{"formula": "Mn2AuZn", "sg": "Fm-3m", "xc": "r2SCAN, from the Fermi surface", "directionally averaged Drude plasma energy [eV]": 5.67}
{"formula": "ThPb", "sg": "R-3m, No. 166", "case": "(11-20) surface plane, 3.5 Å thick", "xc": "r²SCAN", "specific surface energy [J m-2]": 0.93}
{"formula": "Cd3S2Se", "sg": "I-4m2, No. 119", "xc": "PBEsol", "orientationally averaged effective hole mass (harmonic average) [mₑ]": 0.222}
{"formula": "K2ZrO3", "sg": "Cmcm, No. 63", "xc": "r²SCAN", "E_f [eV atom⁻¹]": -2.68}
{"formula": "LaSbAs", "sg": "C2/m", "xc": "r2SCAN+rVV10", "calculated density [g/cc]": 6.88, "formation energy ΔEcp relative to the most competing phases [meV atom⁻¹]": 44, "cohesive energy per atom [eV atom⁻¹]": 4.54, "total density of states (TDOS) at EF [per eV per atom]": 0.30}
{"formula": "InAl2As3", "sg": "I-4m2, No. 119", "xc": "r2SCAN+D3(BJ)", "me* [mₑ]": 0.10}
{"formula": "corundum-type In2O3", "sg": "R-3c, No. 167", "case": "(0001) biaxial strain, ε = +1%", "xc": "PBE", "remark": "doubtful", "mean high-frequency relative permittivity": 5.409, "n_avg (long-wavelength limit, mean over directions)": 2.326, "experiment": "unstrained In2O3 (Ia-3): electronic permittivity = 3.95; unstrained In2O3 (cubic, Tl2O3 type, Ia-3): refractive index = 2.08 (at 589.3 nm)"}
{"formula": "Li2BeO2", "sg": "P-3m1", "xc": "r2SCAN+rVV10", "magnetization M [μB per atom]": 0.00}
{"formula": "Rh3Pb3Sn4", "sg": "Im-3m, No. 229", "xc": "r²SCAN", "cell volume per atom [Å³ per atom]": 22.1}
{"formula": "CaSeO2", "sg": "P3, No. 143", "case": "element: Se", "xc": "r²SCAN", "avg. screening shift (Se 3d5/2) [eV]": 1.68}
{"formula": "WMn3B4", "sg": "Pm", "xc": "r²SCAN", "calculated density [g/cc]": 8.98, "formation energy ΔEcp relative to the most competing phases [meV atom⁻¹]": 16, "cohesive energy per atom [eV atom⁻¹]": 5.74, "total density of states (TDOS) at EF [per eV per atom]": 0.23}
{"formula": "ZrO2", "sg": "P42/nmc, No. 137", "case": "[110] axis strained uniaxially by +2%", "xc": "PBEsol", "remark": "without LO-TO splitting", "maximum zone-center phonon frequency (no LO-TO splitting) [cm^-1]": 636, "experiment": "unstrained ZrO2 (tetragonal, P42/nmc): highest zone-centre phonon = 648 cm⁻¹ (powder, Raman spectroscopy)"}
{"formula": "paramontroseite VO2", "case": "double counting: following, kelvin: 600", "xc": "PBEsol+DMFT at 600 K", "proportion of states on the magnetic ions at the poorer edge of the DMFT band gap, defined as 0 if the gap is absent or set by a broad band [%]": 0.0}
{"formula": "B2AsSb", "sg": "R3m, No. 160", "xc": "PBEsol", "lattice parameter a [Å]": 3.543, "cell parameter along the c axis [Å]": 17.39, "calculated density [g/cc]": 5.753, "mean distance to the closest neighbouring atom [Å]": 2.116, "shortest Sb–X distance (X in the first shell) [Å]": 2.201, "maximum distance from Sb to its first-shell neighbors [Å]": 2.270}
{"formula": "Na7V2F11", "sg": "C2/m, No. 12", "xc": "r2SCAN+U", "calculated density [g/cc]": 2.94, "formation energy ΔEcp relative to the most competing phases [meV atom⁻¹]": 88}
{"formula": "Ga2TeSe", "sg": "P-3m1", "case": "sheet, 3 layers", "xc": "PET-OMAD-S+D3(BJ) (machine-learned potential)", "cleavage energy Ecl [J m-2]": 0.56}
{"formula": "KIrF6", "sg": "P42/m", "xc": "r²SCAN", "spin polarisation of the current along its most favourable direction [%]": 0.0, "maximal altermagnetic spin-splitting energy [eV]": 0.00, "mean altermagnetic spin-splitting energy ⟨ΔE⟩ [eV]": 0.000, "energy by which the lowest altermagnetic ordering is favored over its best non-AM competitor [meV per magnetic atom]": -2.4}
{"formula": "KNa2Cu3As2", "sg": "R-3m, No. 166", "case": "temperature: 600, bands: hse06, doping: 20", "xc": "Boltzmann transport at a constant relaxation time (r2SCAN's bands fitted to HSE06's, with spin-orbit coupling)", "Seebeck coefficient at 600 K and a hole concentration of 10²⁰ cm⁻³ in the constant relaxation time approximation [μV K⁻¹]": 178, "hole m*_cond at p = 10²⁰ cm⁻³ and 600 K [mₑ]": 0.69, "p-type Fermi surface complexity factor Nv*K* at 10²⁰ cm⁻³ and 600 K": 1.4, "maximum p-type power factor at 600 K (τ = 10 fs) [μW/(cm K²)]": 15.4, "p-type PF_max (best axis, 600 K, τ = 10 fs) [μW/(cm K²)]": 18.4, "thermoelectric power factor (PF) anisotropy ratio, best/worst axis, with hole doping optimised for the best axis (T = 600 K)": 2.0}
{"formula": "Cu13Ti5Te11Se5", "sg": "P1, No. 1", "xc": "r2SCAN+rVV10", "remark": "the magnetic order is undecided", "largest atom-resolved magnetic moment [μB]": 0.84, "saturation magnetization [T]": 0.01, "min(E_non-FM) − EFM [meV per magnetic atom]": 0.0}
{"formula": "Cs2KAu3P2", "sg": "R-3m, No. 166", "xc": "HSEsol", "magnetization M [μB per atom]": 0.00}
{"formula": "Sr2Pt", "sg": "R-3m, No. 166", "xc": "r²SCAN", "calculated density [g/cc]": 5.29, "formation energy ΔEcp relative to the most competing phases [meV atom⁻¹]": 40, "cohesive energy per atom [eV atom⁻¹]": 3.76, "total density of states (TDOS) at EF [per eV per atom]": 0.33}
{"formula": "α-Ti", "case": "under an applied pressure of 6 GPa", "xc": "GFN1-xTB (tight binding)", "cell volume per atom [Å³ per atom]": 17.6, "experiment": "Ti (P63/mmc) at ambient pressure: volume = 17.64 Å³/atom (diffraction)"}
{"formula": "rock-salt ZrC", "sg": "Fm-3m, No. 225", "xc": "AM05", "DOS within ~0.4 eV of EF [states/eV per atom]": 0.160}
{"formula": "AuCrTe2", "sg": "R-3m, No. 166", "xc": "r²SCAN", "calculated density [g/cc]": 7.37, "formation energy ΔEcp relative to the most competing phases [meV atom⁻¹]": 52, "cohesive energy per atom [eV atom⁻¹]": 3.13}
{"formula": "CdInAlO4", "sg": "R3m, No. 160", "xc": "PET-OMat-S (machine-learned potential)", "bulk modulus K [GPa]": 145}
{"formula": "Ba2NiIrO6", "sg": "R-3m, No. 166", "xc": "r²SCAN", "magnetization M [μB per atom]": 0.20}
{"formula": "Sr4SnTe5", "sg": "Imm2", "xc": "a fit to the RPA's screening (on r2SCAN's bands)", "range-separation parameter μ [Å⁻¹]": 1.13}
{"formula": "ThSiN", "sg": "R-3m", "xc": "r2SCAN+D4", "calculated density [g/cc]": 7.93, "formation energy ΔEcp relative to the most competing phases [meV atom⁻¹]": -42}
{"formula": "perovskite NaMnF3", "case": "double counting: following, kelvin: 600", "xc": "PBEsol+DMFT at 600 K", "proportion of states on the magnetic ions at the poorer edge of the DMFT band gap, defined as 0 if the gap is absent or set by a broad band [%]": 0.0, "mean long-time local moment on manganese in dynamical mean-field theory [μB]": 4.9}
{"formula": "InBN2", "sg": "P-4m2, No. 115", "xc": "LDA", "remark": "doubtful", "mean high-frequency relative permittivity": 7.953, "n_avg (long-wavelength limit, mean over directions)": 2.820}
{"formula": "MgGeN2", "sg": "P3m1", "xc": "PET-OMAD-S (machine-learned potential)", "G_VRH [GPa]": 65.03, "Hill-averaged Young's modulus [GPa]": 168.3, "elastic modulus C11 [GPa]": 235.3, "elastic modulus C12 [GPa]": 109.6, "elastic modulus C13 [GPa]": 57.19, "elastic modulus C33 [GPa]": 307.3}
{"formula": "chalcopyrite CdSiAs2", "sg": "I-42d, No. 122", "case": "temperature: 300, grain: 50", "xc": "r2SCAN+rVV10", "max. principal κL (300 K, BTE, r2SCAN) [W/m·K]": 7.65, "minimum principal component of κph(300 K) from the BTE at the r²SCAN level [W/m·K]": 6.99, "lattice thermal conductivity anisotropy ratio κ_max/κ_min at 300 K (BTE, r2SCAN)": 1.09, "isotropic average of the lattice thermal conductivity tensor at 300 K without isotopic disorder (phonon Boltzmann equation, r2SCAN meta-GGA) [W/m·K]": 7.54, "mean relative spectral width of the phonon modes at 300 K from Boltzmann transport theory at the r²SCAN level [%]": 1.0, "thermal-conductivity-weighted median phonon mean free path at 300 K from r2SCAN BTE calculations [nm]": 212.7}